Calculated properties

r2SCAN0 run on K2CaBeF6 (potassium calcium beryllium fluoride) (space group Fm-3m, cubic) finished: computed band gap = 10.91 eV
DFT-PBEsol run on B1 CsF, at 3 GPa (remark: doubtful) finished: mean linear thermal expansion coefficient at 300 K = 18.40 10⁻⁶/K, mean Grüneisen parameter at 300 K = 1.370 [expt.: CsF (Fm-3m) at ambient pressure: linear thermal expansion coefficient 31.7 10⁻⁶/K, Grüneisen parameter 1.49 (expansion)]
r2SCAN+rVV10, averaged at 300 K run on In3ICl2 (space group C2/m, monoclinic) finished: mean hole mass = 0.40 mₑ
r2SCAN+rVV10 run on Ra2SrCl6 (radium strontium chloride) (space group P-62m, hexagonal) finished: density = 4.84 g/cm³, energy above competing phases = -1 meV/atom, cohesive energy = 4.42 eV/atom
DFT-PBEsol run on kotulskite (PdTe) (space group P63/mmc), +1.5% biaxial strain in the (0001) plane finished: resistivity from phonons at 300 K (in the basal plane) = 24.66 μΩ cm, resistivity from phonons at 300 K (along c) = 17.52 μΩ cm, electron-phonon coupling constant λ = 0.664, electrons' mean free path at 300 K = 5.329 nm [expt.: unstrained PdTe (NiAs-type hexagonal, P63/mmc): resistivity 61.7 μΩ cm (single crystal, 300 K, four-probe resistivity); unstrained PdTe (P63/mmc): electron–phonon coupling constant 0.7 (polycrystal, by McMillan's formula, McMillan formula from Tc and a Debye temperature of 200 K)]
DFT-r2SCAN run on SrSnS2 (strontium tin sulfide) (space group P4/mmm, tetragonal) finished: net moment = 0.00 μB per atom
DFT-r2SCAN run on NaGaTeS (space group Cc) finished: electronic permittivity = 5.57
r2SCAN+rVV10, from the Fermi surface run on MoTeSe2 (space group P-6m2, hexagonal) finished: mean plasma frequency = 5.18 eV
DFT-r2SCAN run on Rb2KScB2O6 (space group P-3m1, trigonal) finished: electronic permittivity by r2SCAN = 2.97
AM05 run on wurtzite ZnTe (space group P63mc) finished: computed band gap = 1.29 eV [expt.: ZnTe (P63mc): band gap 2.3 eV (nanostructure, micro-photoluminescence of single nanowires at room temperature)]
r2SCAN, static, by perturbation theory run on chalcopyrite LiInTe2 (space group I-42d) finished: powder-averaged static d = 40.58 pm/V, largest static d for like polarisations = 55.44 pm/V
r2SCAN+U run on rutile MnF2 (space group P4_2/mnm, tetragonal) finished: largest atomic moment = 4.26 μB, magnetisation = 0.00 T, lead of parallel spins over the best other order = -18 meV per magnetic atom [expt.: ordered moment 5 μB (rutile, for Mn)]
r2SCAN+rVV10 run on VOF (space group P2_1/c, monoclinic) finished: volume = 10.8 Å³ per atom
DFT-r2SCAN run on Ba2Cu3Si (space group P6/mmm) finished: density = 5.45 g/cm³, energy above competing phases = 115 meV/atom, cohesive energy = 3.51 eV/atom, states at Fermi level = 0.53 per eV per atom
DFT-PBEsol run on Ag-In-Sn compound Ag2InSn (space group P4/mmm, tetragonal) finished: lowest optical phonon at the zone centre (negative if imaginary) = 57.06 cm⁻¹
r2SCAN+D4 run on ZnGeP2S6 (space group P3, trigonal) finished: volume = 20.9 Å³ per atom
DFT-r2SCAN run on KAlSe2O8 (space group P-3, trigonal) finished: volume = 14.1 Å³ per atom
DFT-PBE run on CaTlGa (space group P63mc) finished: net moment = 0.00 μB per atom
DFT-r2SCAN run on Pa2CuSi3 (space group P-6m2) finished: energy of formation = -0.53 eV per atom
DD-r2SCANH run on KPS3 (space group R3m, rhombohedral) finished: computed band gap = 4.67 eV
DFT-PBEsol run on B2NP (space group P-4m2, tetragonal) finished: energy of formation = -0.38 eV per atom
DFT-PBE run on Hf4CN(0 1 0) (space group Cmmm, orthorhombic), 7.6 Å film finished: density of states within about 0.2 eV of the Fermi level = 0.837 states/eV per atom
DFT-PBE run on Sc-Zr-Bi compound Sc2Zr3Bi3 (space group P6_3/mcm, hexagonal) finished: volume = 23.9 Å³ per atom
DFT-PBE run on ZnGaAlO4 (zinc gallium aluminum oxide) (space group Imma, orthorhombic) finished: computed band gap = 3.26 eV
DFT-r2SCAN run on hexagonal WC (space group P-6m2) finished: resistivity from phonons at 300 K (in the basal plane) = 12.92 μΩ cm, resistivity from phonons at 300 K (along c) = 12.65 μΩ cm, electron-phonon coupling constant λ = 0.159, electrons' mean free path at 300 K = 25.11 nm [expt.: resistivity 20 μΩ cm (hexagonal, 293 K), resistivity 19 μΩ cm]
r2SCAN, of the electrons alone, at long wavelengths run on Mg2NF (space group Pmma, orthorhombic) finished: refractive index = 1.890, birefringence = 0.022
DFT-r2SCAN run on Nb5Ni4P4 (niobium nickel phosphide) (space group I4/m, tetragonal) finished: computed band gap = 0.00 eV
r2SCAN+U run on MnSr2TeO6 (space group C2/m, monoclinic) finished: energy of formation = -2.42 eV per atom
DFT-PBEsol run on Na-Sn-Bi compound NaSn2Bi2 (space group R-3m, rhombohedral) finished: logarithmic mean energy of the phonons that couple = 4.2 meV, London penetration depth without defects = 72 nm, coherence length without defects = 194 nm, spread of the superconducting gap over the Fermi surface = 32 %, product of λ and the phonons' mean square energy = 50 meV²
PET-OMAD-S (machine-learned potential) run on Ca2SnSb (calcium tin antimonide) (space group Amm2, orthorhombic) finished: volume = 28.8 Å³ per atom
DFT-r2SCAN run on GeP2 (space group Pbam, orthorhombic) finished: density = 3.29 g/cm³, cohesive energy = 3.57 eV/atom
vdW-DF-cx run on NbAlN2Br2 (space group Pm, monoclinic), two-dimensional (2D) nanosheet, 1 layer finished: cleavage energy = 0.39 J/m²